DFT results

Q: What does HSE06 give for a carbon interstitial in amorphous Al<sub>2</sub>O<sub>3</sub> (site average) (remark: this method missed its lab check; a learned potential made the glass; often inside a band)?
A: The vertical defect level above E<sub>v</sub>, charge state 0 to -1 is 5.79 eV, the vertical defect level below E<sub>c</sub>, charge state 0 to -1 is -0.32 eV, the vertical defect level above E<sub>v</sub>, charge state -1 to -2 is 6.27 eV and the vertical defect level below E<sub>c</sub>, charge state -1 to -2 is -0.78 eV.

Q: What does r²SCAN give for CrN<sub>5</sub>Y<sub>3</sub> in No. 62 (treated as non-magnetic)?
A: The formation energy per atom is -1.40 eV/atom.

Task: estimate the a dielectric-dependent hybrid + spin-orbit coupling result for the β-Al<sub>1.5</sub>Ga<sub>0.5</sub>O<sub>3</sub>/β-Al<sub>1.5</sub>In<sub>0.25</sub>Ga<sub>0.25</sub>O<sub>3</sub> interface grown on β-Al<sub>1.5</sub>In<sub>0.25</sub>Ga<sub>0.25</sub>O<sub>3</sub>(−201).
Answer: conduction band offset of the second layer with respect to the first layer -0.221 eV, theoretical E<sub>g</sub>(first layer) 6.845 eV and theoretical E<sub>g</sub>(second layer) 6.357 eV

Experimentally, CdGeO3 (C2/c) has a density of 5.7 g/cm³ (diopside type, direct density measurement).
Task: estimate the HSE06 result for CdGeO<sub>3</sub> in No. 15.
Answer: theoretical E<sub>g</sub>^dir 3.48 eV, D<sub>calc</sub> 5.86 g/cm³ and E<sub>compound</sub> − E<sub>competing</sub> phases 1 meV/atom

Task: estimate the r²SCAN result for C<sub>4</sub>Nb<sub>4</sub>Ti in No. 87.
Answer: rigidity modulus 152 GPa and Young's modulus 375 GPa

Q: What does r2SCAN + spin-orbit coupling give for conduction electrons in tetragonal Ru<sub>2</sub>Si<sub>3</sub> (remark: The undoped crystal's own electrons and holes change the coefficient by 10 μV/K or more up to 10¹⁸ per cm³ at 600 K and up to 10¹⁹ at 900 K, and the second set's often at heavier doping and lower temperature too. Those values, of which some even have their sign reversed, hang on the gap, and on giving electrons and holes the same relaxation time. HSE06 gives these bands a gap of 0.87 eV)?
A: The thermoelectric power at 900 K and a carrier density of 1e+18 cm⁻³ is 89 uV/K, the thermoelectric power at 900 K and a carrier density of 1e+19 cm⁻³ is -218 uV/K, the thermoelectric power at 900 K and a carrier density of 1e+20 cm⁻³ is -322 uV/K and the thermoelectric power at 900 K and a carrier density of 1e+21 cm⁻³ is -142 uV/K.

Task: estimate the r²SCAN result for N<sub>3</sub>Ti<sub>4</sub>Zn in No. 194.
Answer: unscreened Drude ħω_p 3.12 eV, minimum Drude plasma frequency over polarization directions 2.62 eV, lowest-energy plasmon 13.71 eV, −ε<sub>1</sub>/ε<sub>2</sub> at 633 nm 0.20, fraction of incident sunlight absorbed by an opaque specimen 39 % and light transmittance τ<sub>v</sub> of a 10 nm layer 26 %

Task: estimate the PBEsol+DMFT result for B2 TiCo in Pm-3m (+2% biaxial strain in the (110) plane).
Answer: largest paramagnetic-state d-shell local moment at long times 0.504 Bohr magnetons, highest instantaneous on-site magnetic moment of the d electrons 1.627 Bohr magnetons and mass enhancement m*/m 1.743

Task: estimate the r²SCAN result for Ca<sub>4</sub>MgN<sub>6</sub>Si<sub>2</sub> in No. 70.
Answer: B<sub>0</sub> 107 GPa

Q: What does diffusion Monte Carlo on cohesion (with LDA's fixed nodes, against r2SCAN) give for Li3C2I in R3m?
A: The diffusion Monte Carlo correction to the cohesive energy is 0.07 eV/atom.

Q: What does r²SCAN give for Tl3Rh3NpS8 in R-3m?
A: The average QTAIM charge of Tl is 0.63 e, the average QTAIM charge of Rh is 0.60 e, the average QTAIM charge of Np is 1.96 e and the average QTAIM charge of S is -0.70 e.

Task: estimate the r²SCAN result for ZnIn3Ga3Ge2 in P-62m.
Answer: spectral reflectance R(λ) at 450 nm 84 %, spectral reflectance R(λ) at 550 nm 85 %, spectral reflectance R(λ) at 633 nm 82 % and spectral reflectance R(λ) at 650 nm 82 %

Q: What does r²SCAN give for MgBe3S2Te2 in Amm2?
A: The conduction-band effective mass is 0.37 m_e.

Q: What does r²SCAN give for MgScZr<sub>4</sub> in No. 65?
A: The average volume per atom is 23.4 Å³/atom.

Task: estimate the r²SCAN result for O12SeTm6 in R-3, No. 148.
Answer: DOS effective mass m<sub>d</sub>* of the conduction band 0.96 m_e, CB effective density of states at room temperature 2.4e+19 cm⁻³, energy separation to the next conduction band 3.00 eV, valence-band hole effective mass 3.7 m_e, m<sub>h</sub>* (DOS) 10 m_e and effective density of states for holes at room temperature 8.5e+20 cm⁻³

Task: estimate the PBEsol+DMFT result for Ir<sub>2</sub>NiO<sub>6</sub> in No. 136.
Answer: largest paramagnetic-state d-shell local moment at long times 1.102 Bohr magnetons, highest instantaneous on-site magnetic moment of the d electrons 1.534 Bohr magnetons and mass enhancement m*/m 2.130

Experimentally, ZnSe0.8S0.2 (P63mc) has a band gap of 2.84 eV (nanostructure, UV-vis absorption edge).
Task: estimate the HSE06 result for ordered ZnSe<sub>0.8</sub>S<sub>0.2</sub> in No. 160.
Answer: theoretical energy band gap 2.46 eV

Task: estimate the r²SCAN result for AuIr<sub>2</sub>Mg<sub>8</sub> in No. 12.
Answer: L* value 81, a* 3, colour coordinate b* -1 and C* value in CIELAB color space 3

Experiment gives NNaO3 (R-3c) a volume of 12.50 Å³/atom (diffraction).
Q: What does r²SCAN give for nitratine (NNaO<sub>3</sub>) in No. 167?
A: The average volume per atom is 12.2 Å³/atom.

Task: estimate the r2SCAN+U result for Cu<sub>16</sub>MgO<sub>24</sub>Sr<sub>7</sub> in No. 5.
Answer: average volume per atom 12.9 Å³/atom

Q: What does optPBE-vdW give for As<sub>2</sub>Mo in No. 12 (pressure: 5 GPa)?
A: The average DOS within approximately ±0.2 eV of the Fermi level is 0.372 states/eV per atom.

Q: What does r2SCAN+rVV10 with HSE06 band edges give for lanthanum on the barium site in Ba<sub>2</sub>Bi<sub>2</sub>Ca in No. 36 (4a site (0, 0.04, 0), most favorable growth conditions for the defect)?
A: The formation energy at the VBM for charge state +1 is -0.15 eV and the formation energy at the VBM for charge state 0 is 1.19 eV.

Q: What does r2SCAN + spin-orbit coupling give for mobile holes (h⁺) in Bi<sub>2</sub>S<sub>3</sub> in No. 12 (remark: The undoped crystal's own electrons and holes change the coefficient by 10 μV/K or more up to 10¹⁹ per cm³ at 600 K and up to 10²⁰ at 900 K, and the second set's often at heavier doping and lower temperature too. Those values, of which some even have their sign reversed, hang on the gap, and on giving electrons and holes the same relaxation time. r2SCAN usually makes a gap too narrow. HSE06 gives these bands a gap of 0.62 eV)?
A: The thermoelectric power at 600 K and a carrier density of 1e+18 cm⁻³ is 36 uV/K, the thermoelectric power at 600 K and a carrier density of 1e+19 cm⁻³ is 387 uV/K, the thermoelectric power at 600 K and a carrier density of 1e+20 cm⁻³ is 220 uV/K and the thermoelectric power at 600 K and a carrier density of 1e+21 cm⁻³ is 84 uV/K.

Q: What does r²SCAN give for CaMgAg in P-62m?
A: The energy width ΔE of the hyperbolic window is 0.00 eV and the avg. Im ε<sub>inter</sub> for λ from 800 to 2500 nm is 33.

Q: What does r²SCAN give for Ga<sub>2</sub>S<sub>2</sub>Se<sub>2</sub>Zn in No. 5?
A: The DOS effective mass m<sub>d</sub>* of the conduction band is 0.21 m_e, the CB effective density of states at room temperature is 2.5e+18 cm⁻³, the energy separation to the next conduction band is 0.91 eV, the valence-band hole effective mass is 0.67 m_e, the m<sub>h</sub>* (DOS) is 1.3 m_e and the effective density of states for holes at room temperature is 3.8e+19 cm⁻³.

Task: estimate the r²SCAN result for Al<sub>4</sub>CoCu<sub>3</sub> in No. 123.
Answer: net magnetic moment μ 0.00 μ_B/atom

Q: What does r²SCAN give for InO<sub>6</sub>Sr<sub>2</sub>W in No. 225 (remark: doubtful: the average over energy may be far from the value at the Fermi level itself, and can even change the other way)?
A: The average DOS within approximately ±0.2 eV of the Fermi level is 0.759 states/eV per atom.

Task: estimate the r²SCAN result for AgSr<sub>2</sub>Zn in No. 11 (remark: metallic, and in good metals electrons carry most of the heat).
Answer: Pugh's ductility index (B/G) 2.43, longitudinal wave velocity 3.06 km/s, shear wave velocity 1.58 km/s, average sound velocity 1.77 km/s, Debye temperature 166 K and κ<sub>L</sub>,min 0.35 W m-1 K-1

Task: estimate the r²SCAN result for InO<sub>4</sub>Ta in No. 65.
Answer: lowest optical-branch frequency at the BZ center (negative for an imaginary mode) 26.20 cm^-1, average κ<sub>L</sub> at room temperature 12.75 W m-1 K-1 and isotopically pure lattice thermal conductivity κ<sub>pure</sub> at room temperature, averaged over x, y and z 12.76 W m-1 K-1

Q: What does r²SCAN give for elpasolite BiCs<sub>2</sub>F<sub>6</sub>Na in No. 225?
A: The Pugh's ductility index (B/G) is 1.89, the longitudinal wave velocity is 3.44 km/s, the shear wave velocity is 1.92 km/s, the average sound velocity is 2.14 km/s, the Debye temperature is 238 K and the κ<sub>L</sub>,min is 0.57 W m-1 K-1.

Task: estimate the PBEsol result for Al<sub>3</sub>In<sub>2</sub>P<sub>3</sub>Sb<sub>2</sub> in No. 160 (constrained to the Ga<sub>2</sub>Al<sub>3</sub>P<sub>3</sub>Sb<sub>2</sub> lattice) (remark: without LO-TO splitting).
Answer: ω<sub>max</sub>(Γ) 452 cm^-1

Q: What does r²SCAN give for ZrNiAuIn in F-43m?
A: The volume-normalised absorption cross-section of a small spherical particle in water over 400–700 nm is 13 μm²/μm³ and the volume-normalised absorption cross-section of a small spherical particle in water over 700–1350 nm is 7.2 μm²/μm³.